r2SCAN predicts that Co8Pd (space group I4/mmm) has a bulk modulus B of 199 GPa.
r2SCAN predicts that orthorhombic ErRhSi (space group Pnma) has a lightness in the CIE L*a*b* color space of 73, an a* value of -4, a b* coordinate in CIELAB colour space of 2 and a chroma in the CIE L*a*b* colour space of 5.
r2SCAN gives orthorhombic Mo$_{2}$RhIr$_{5}$ (space group Amm2) a number of electrons in occupied 4d states per Mo atom of 5.1, a centre of gravity of the occupied Mo 4d states with respect to the Fermi energy of -3.72 eV, a number of electrons in occupied 4d states per Rh atom of 8.1, a centre of gravity of the occupied Rh 4d states with respect to the Fermi energy of -3.64 eV, a number of electrons in occupied 5d states per Ir atom of 7.8 and a centre of gravity of the occupied Ir 5d states with respect to the Fermi energy of -4.06 eV.
r2SCAN gives Y2Si2O7 (space group P21/m) an electronic dielectric constant of 3.08, a lattice contribution to the static dielectric constant of 9.27, an index of refraction of 1.76, a refractive index anisotropy (Δn) of 0.019, a below-bandgap Fresnel reflectance of 0.075 and a high-frequency polarizability α$_{∞}$ of 14.1 Å³ per formula unit. In experiments on Y2Si2O7 (phase not stated), the refractive index is 1.744 (at 589 nm, greatest principal value).
HISS gives the (0 1 0) surface plane of monoclinic Cd$_{2}$HgSe$_{2}$Te (space group Cm) (8.8 Å film) a valence band maximum below the vacuum level of 6.22 eV.
r2SCAN gives hexagonal Mn$_{5}$Sb$_{4}$ (space group P-6m2) a theoretical band gap of 0.00 eV.
r2SCAN predicts that tetragonal ZrPd (space group P4/nmm) has a heat of formation of -0.62 eV per atom. Experiment gives ZrPd (Cm) a formation enthalpy of -122.6 kJ/mol (high-temperature mixing calorimetry at 1400 K).
r2SCAN+rVV10 gives monoclinic Na$_{3}$Mn$_{2}$Te$_{4}$ (space group C2/c) a heat of formation of -0.81 eV per atom.
r2SCAN predicts that tetragonal Sc$_{3}$ZnAl$_{2}$ (space group P4/mmm) has a spectral reflectance R(λ) at 450 nm of 53 %, a spectral reflectance R(λ) at 550 nm of 58 %, a spectral reflectance R(λ) at 633 nm of 58 % and a spectral reflectance R(λ) at 650 nm of 58 %.
r2SCAN shifted to the HSE06 gap predicts that tetragonal Ba$_{4}$Ti$_{3}$O$_{10}$ (space group I4/mmm) has a real part of the refractive index at 589 nm with the electric field perpendicular to c of 2.29 and a n$_{c}$(589 nm) of 2.32.
r2SCAN+rVV10 predicts that trigonal ZnS$_{2}$O$_{6}$F$_{2}$ (space group P-3) has a main component V$_{zz}$ of the EFG tensor at Zn of -0.38 ×10²¹ V/m², an electric field gradient asymmetry η at the zinc nucleus of 0.00, a Zn quadrupolar coupling constant C$_{Q}$ (absolute value) of 1.13 MHz, a frequency of the uppermost Zn NQR line of 0.340 MHz, a main component V$_{zz}$ of the EFG tensor at S of 7.88 ×10²¹ V/m² and an electric field gradient asymmetry η at the sulfur nucleus of 0.00.
PBEsol gives L12 TiPt3 (space group Pm-3m) (-3% uniaxial strain along [110], other dimensions held) an optical reflectivity at a wavelength of 589 nm of 59.00 %, a 589 nm refractive index of 5.030, an imaginary part of the refractive index at 589 nm of 3.565, a 193 nm refractive index of 1.204 and an imaginary part of the refractive index at 193 nm of 1.856.